HSE06 hybrid DFT predicts that KBe(CO3)F [P3] has a computed lowest direct bandgap of 8.11 eV.

HSE06 hybrid DFT predicts that Ge2SeCl2 [P-3m1] has a computed band gap E_g of 1.9 eV.

MACE-MPA-0+D3(BJ) (machine-learned potential) gives a sheet of Zn2GeP2Cl2 [C2] (1 layer) (remark: doubtful: it relaxed to a cell whose proportions differ from the given one's by over 8%) an energy of cleavage of 0.4 J/m².

GW (G₀W₀@PBE) gives InAlP2 [P3m1] (+1.6% isotropic strain within the (0001) plane) a computed band gap E_g of 2.2 eV. In experiments on Al0.5In0.5P (alloy, F-43m), the smallest direct gap is 2.69 eV (film, 5 K).

r2SCAN meta-GGA predicts that CuFe2InSe4 [I-42m] has a mean atomic volume of 23 A^3/atom.

HSE06 hybrid DFT predicts that Sn5Sb2Te8 [P-3m1] has a computed lowest direct bandgap of 0.31 eV.

DFT (PBEsol) gives GaAl5Sb6 [Pm] (sheared by +3.38% between the [010] and [100] axes) an E_strained − E_unstrained of 3.283 meV atom⁻¹ and a shear stress of 1.065 GPa.

r2SCAN+U gives RbCo(SeO4)2 [P-3] (remark: the magnetic order is undecided) a maximum local magnetic moment of 3.07 Bohr magnetons, a magnetisation μ_0M of 0.25 T and an energy gain of the FM state over the most stable alternative spin configuration of 0.0 meV per magnetic atom.

r2SCAN meta-GGA predicts that ZrBe4Al8H [I4/mmm] (non-spin-polarized) has a ΔH_f of 0.1 eV/atom.

DFT (PBEsol) gives chalcopyrite CuGaTe2 a ρ_calc of 6.017 g cm⁻³, an average nearest-neighbor distance of 2.568 Å, a unit-cell parameter a of 5.988 Å, a unit-cell edge length c of 11.96 Å and an average nearest-neighbor distance at the 4-coordinate Ga site of 2.642 Å. Experiment gives it a density of 5.99 g/cm³ (chalcopyrite) and a = 6.013, c = 11.93 Å (chalcopyrite, 298 K).

DFT (PBE) predicts that smithsonite (ZnCO3) has a mean atomic volume of 10 A^3/atom. When ZnCO3 (R-3c) is measured, the volume is 9.39 Å³/atom (diffraction).

r2SCAN meta-GGA predicts that Mn3Fe2B2 [C2/c] has a ρ_calc of 6.72 g cm⁻³, an energy above the convex hull of competing phases of 160 meV atom⁻¹, an energy of cohesion of 4.59 eV/atom and a total density of states (TDOS) at E_F of 0.57 per eV per atom.

r2SCAN meta-GGA gives Cu2Ge3As4 [I-4m2] a ρ_calc of 5.56 g cm⁻³, an energy above the convex hull of competing phases of 39 meV atom⁻¹, an energy of cohesion of 3.45 eV/atom and a total density of states (TDOS) at E_F of 0.36 per eV per atom.

HSE06 hybrid DFT gives SnPbTe2 [P4/mmm] (remark: doubtful: it includes the strain energy of another functional's geometry) an energy of mixing ΔE_mix (reference states: PbTe and SnTe, both in space group Fm-3m) of 8.212 meV atom⁻¹.

r2SCAN meta-GGA predicts that CaPt6B4 [P-3m1] has a ρ_calc of 12.23 g cm⁻³, an energy of cohesion of 5.99 eV/atom and a total density of states (TDOS) at E_F of 0.28 per eV per atom.

r2SCAN+rVV10 gives As2Se6S6 [R32] a ΔH_f of 0.1 eV/atom.

DFT (PBEsol) gives CrW [Pm-3m] (remark: doubtful) a mean atomic volume of 13 A^3/atom.

DFT (PBEsol) gives antifluorite Li2Se [Fm-3m] a mean atomic volume of 18 A^3/atom. In experiments on it, the volume is 18.05 Å³/atom (diffraction).

r2SCAN+U predicts that FeAuF6 [P-1] has a maximum local magnetic moment of 3.90 Bohr magnetons, a magnetisation μ_0M of 0.00 T and an energy gain of the FM state over the most stable alternative spin configuration of -2.3 meV per magnetic atom.

PBEsol+DMFT at 600 K, paramagnetic predicts that Li2MnO2 [P42/nmc] (double counting: following, kelvin: 600) has a computed energy gap of the paramagnetic state from dynamical mean-field theory of 3.8 eV, a largest long-lived local moment along one axis in paramagnetic DMFT of 4.8 Bohr magnetons and a largest instantaneous local magnetic moment along one axis from DMFT of 4.83 Bohr magnetons.

r2SCAN meta-GGA gives L12 TmAl3 a ρ_calc of 5.63 g cm⁻³, an energy above the convex hull of competing phases of 6 meV atom⁻¹ and a total density of states (TDOS) at E_F of 0.30 per eV per atom. Experimentally, it has a density of 5.598 g/cm³ (X-ray density).

PBE+D3(BJ) predicts that a sheet of NbMoSe4 [Pmma] (1 layer) has an energy of cleavage of 0.6 J/m².

r2SCAN meta-GGA predicts that KLaMn2O6 [P4/mmm] has a mean atomic volume of 11 A^3/atom.

PET-OMAD-S (machine-learned potential) gives Y3ScNi4Bi4 [P-43m] a speed of sound (shear waves, polycrystal) of 2.425 km/s and a Debye temperature from elastic constants of 289.2 K.

phonons alone in PBEsol, at 300 K predicts that MgAg2 [Cmcm] has an electron mean free path at 300 K of 31.3 nm.

r2SCAN+rVV10 predicts that ScAlCO [P63mc] has a net magnetization of 0.0 μ_B/atom.

r2SCAN meta-GGA predicts that EuSi(PO4)2 [P-3] has a computed band gap E_g of 2.0 eV.

r2SCAN+rVV10 gives Hf3Te2S2Br4 [C2/m] a ρ_calc of 6.08 g cm⁻³, an energy above the convex hull of competing phases of 26 meV atom⁻¹ and an energy of cohesion of 4.83 eV/atom.

r2SCAN meta-GGA gives Ti4TaSi3 [I4/mcm] a mean atomic volume of 15 A^3/atom.

r2SCAN meta-GGA predicts that EuAu6Si3 [C2/m] has a net magnetization of 0.0 μ_B/atom.

PET-MAD-S 1.6 (machine-learned potential) gives K4ZnAs2 [R-3m] (-1% biaxial strain in the (0001) plane) an E_strained − E_unstrained of 0.912 meV atom⁻¹ and an average in-plane normal stress (+ tensile, − compressive) of -0.399 GPa.

PET-OMat-S (machine-learned potential) predicts that SnSi3 [P3m1] (-0.8% isotropic strain within the (0001) plane) has a mean atomic volume of 24 A^3/atom.